DFT-PBE gives dichromium trisulfide (Cr2S3) (Pbcn, #60) a net magnetic moment of 1.20 μB/atom.
DFT (r2SCAN) gives Nb2Co2In (P4/mbm, #127) a formation energy of -0.10 eV/atom.
DFT (r2SCAN) gives LiScTi2O6 (R3, #146) a net magnetic moment of 0.00 μB/atom.
When GaP (F-43m) is measured, the volume is 20.24 Å³/atom (diffraction). DFT-PBEsol predicts that 3C-gallium(III) phosphide has a volume of 20.1 Å³/atom.
r²SCAN+U gives ZnMnO2 (Cm) a largest atomic moment of 4.00 μB, a magnetisation of 0.00 T and a lead of parallel spins over the best other order of -103 meV per magnetic atom.
DFT (r2SCAN) gives La4CdPb (P-6m2, #187) a density of 7.30 g/cm³, a cohesive energy of 3.71 eV/atom and a states at Fermi level of 0.56 per eV per atom.
DFT (r2SCAN) predicts that Nb2GeB2 (P-6m2, #187) has a phonon-limited resistivity at 300 K along the best direction in r2SCAN of 16.08 μΩ cm, a ratio of the highest to the lowest resistivity by direction in r2SCAN of 1.29, a phonon-limited resistivity at 77 K by Ziman's formula in r2SCAN of 2.07 μΩ cm, a rise of the phonon-limited resistivity with temperature at 300 K in r2SCAN of 0.408 % per K, a Drude lifetime of the electrons at 300 K in r2SCAN of 11.7 fs and a plasma energy in r2SCAN of 4.70 eV.
DFT (r2SCAN) predicts that RbHClF (Ima2, #46) has a density of 2.68 g/cm³ and an energy above competing phases of 3 meV/atom.
HSE06+D3 gives LiSnF3 (P63mc) a volume of 13.4 Å³/atom.
PBE force theorem predicts that Co4NiPt (P-6, #174) (transition: Curie) has a Curie-Weiss temperature by the force theorem of 1593 K, a magnon bandwidth by the force theorem of 535 meV and a spin-wave stiffness by the force theorem of 848 meV Å².
DFT-PBE gives CdZnS2 (P-4m2) (on the lattice of CdZnSe2) a hole mass (harmonic mean over directions) of 0.303 m_e.
PET-OMat-S+D3(BJ) (machine-learned potential) predicts that a 2D sheet of BiSbTe3 (R3m, #160) (3L) has a cleavage energy of 0.40 J/m2.
DFT (r2SCAN) predicts that LiYTe2 (P3m1, #156) has a net magnetic moment of 0.00 μB/atom.
DFT (r2SCAN) gives TlInPb2 (R-3m) a density of 10.19 g/cm³, a cohesive energy of 2.53 eV/atom and a states at Fermi level of 0.407 per eV per atom.
DFT-PBE gives Ge2Si3 (Cm, #8) (under 2 GPa pressure) a hole mass (harmonic mean over directions) of 0.165 m_e.
HSE06 with spin-orbit coupling gives Ag2HgSnTe4 (I-42m, #121) a band gap by HSE06 with spin-orbit coupling of 0.00 eV and a topological band gap by HSE06 of 0.00 eV.
DFT (r2SCAN) predicts that LiZrTiAs (P4/nmm) has a density of 5.27 g/cm³ and a cohesive energy of 4.43 eV/atom.
PET-MAD-S 1.6 (machine-learned potential) gives ScGaAl2N4 (P4mm) an elastic constant C44 of 210.4 GPa, a Poisson's ratio (Hill average) of 0.202, a longitudinal speed of sound in a polycrystal of 9.623 km/s, a transverse speed of sound in a polycrystal of 5.878 km/s and an elastic Debye temperature of 916.4 K.
r²SCAN+rVV10 gives MoTcCl7 (C2/m, #12) a volume of 23.2 Å³/atom.
DFT-PBE gives B2 SmHg a density of 10.69 g/cm³, an energy above competing phases of -157 meV/atom and a states at Fermi level of 1.40 per eV per atom.
DFT (r2SCAN) gives Cs2P2S6 (Immm, #71) a volume of 31.6 Å³/atom.
r²SCAN+rVV10 predicts that Sn2SbSe2I3 (Cmc21, #36) has a formation energy of -0.39 eV/atom.
DFT (r2SCAN) predicts that TaWMoC2 (R3m, #160) has a computed band gap of 0.00 eV.
DFT-PBEsol predicts that KYTi2O6 (Amm2, #38) has a computed smallest direct gap of 2.736 eV.